1. ordered In0.75Al0.25N (space group R-3m): r²SCAN cell volume per atom 11.5 Å3/atom
2. Sr9In3N2 (space group P-3m1): r²SCAN cell volume per atom 32.9 Å3/atom
3. CoHf6N4 (space group Cmcm): r²SCAN cell volume per atom 13.3 Å3/atom
4. La2PdHgSb2O2 (space group P-4m2): GGA-PBEsol cell volume per atom 21.4 Å3/atom
5. Pd7Ge (space group Fm-3m), +2.4% biaxial strain parallel to (001): GGA-PBEsol cell volume per atom 14.7 Å3/atom
6. S (space group Pm-3m), at 1.5 GPa: WC cell volume per atom 16.3 Å3/atom; vs experiment: S (Fddd) at ambient pressure: volume = 25.76 Å³/atom (298 K, diffraction)
7. ordered Sn0.125Si0.875 (space group R3), +3% biaxial strain parallel to (0001): HSE cell volume per atom 20.3 Å3/atom
8. Sc2LiAlGa (space group Pmc2_1): GGA-PBEsol cell volume per atom 19.2 Å3/atom
9. NaSn2Sb2 (space group R-3m): r²SCAN cell volume per atom 30.9 Å3/atom
10. Cs5Au4Cl (space group Immm): r²SCAN cell volume per atom 47.0 Å3/atom
11. GaAl2N3 (space group Imm2), P = 10 GPa: PET-OMat-S (machine-learned potential) cell volume per atom 10.5 Å3/atom
12. MgAlON (space group P4/mmm): r²SCAN cell volume per atom 8.7 Å3/atom
13. V3Al (space group P4/mmm): PET-OMAD-S (machine-learned potential) cell volume per atom 13.4 Å3/atom
14. Rb3(CO3)F (space group R-3c): r²SCAN+rVV10 cell volume per atom 18.2 Å3/atom; vs experiment: volume = 18.92 Å³/atom (diffraction)
15. Ba2CuAgGe6 (space group Amm2): r²SCAN cell volume per atom 22.1 Å3/atom
16. Rb2Ce2MnSe6 (space group C2/m): r²SCAN+rVV10 cell volume per atom 32.0 Å3/atom
17. La4Ag (space group I4/mmm): r²SCAN cell volume per atom 34.3 Å3/atom
18. Mn2CoGe (space group P4/mmm), +1.5% biaxial strain parallel to (001): HSE12 (remark: doubtful: it relaxed to a cell whose proportions differ from the given one's by over 8%) cell volume per atom 15.5 Å3/atom
19. CuTa2F12 (space group P-1): r²SCAN+rVV10 cell volume per atom 13.1 Å3/atom
20. Bi2GeS4 (space group R-3m): r²SCAN+rVV10 cell volume per atom 24.3 Å3/atom
21. Hg2Cd3S4Te (space group R3m), +2.25% biaxial strain parallel to (10-10): SOGGA cell volume per atom 26.9 Å3/atom
22. LaIn2BiTe4 (space group P2/m): SevenNet-l3i5 (machine-learned potential) cell volume per atom 36.9 Å3/atom
23. Na2Li4Ac2BiSb3 (space group Cm): SOGGA cell volume per atom 25.2 Å3/atom
24. TiNb2N3 (space group Cm): r²SCAN cell volume per atom 10.5 Å3/atom
25. Cs3Cu2MnBr9 (space group P-3m1): r²SCAN+U+rVV10 cell volume per atom 28.6 Å3/atom
26. Zr4TiCu (space group P4/mmm): optB88-vdW cell volume per atom 20.1 Å3/atom
27. barium cyanamide (BaCN2) (space group P3_121): r²SCAN cell volume per atom 16.6 Å3/atom
28. Pd2Pt2SeS3 (space group P-4m2): r²SCAN cell volume per atom 19.4 Å3/atom
29. YBiCu2Te4 (space group P2/m): AM05 cell volume per atom 27.8 Å3/atom
30. NaMnSb (space group P4/nmm): r²SCAN cell volume per atom 24.7 Å3/atom
31. BaPbWO6 (space group P312), P = 6 GPa: GGA-PBEsol cell volume per atom 15.1 Å3/atom
32. SrLa4Al5 (space group P4/mmm): r²SCAN cell volume per atom 28.3 Å3/atom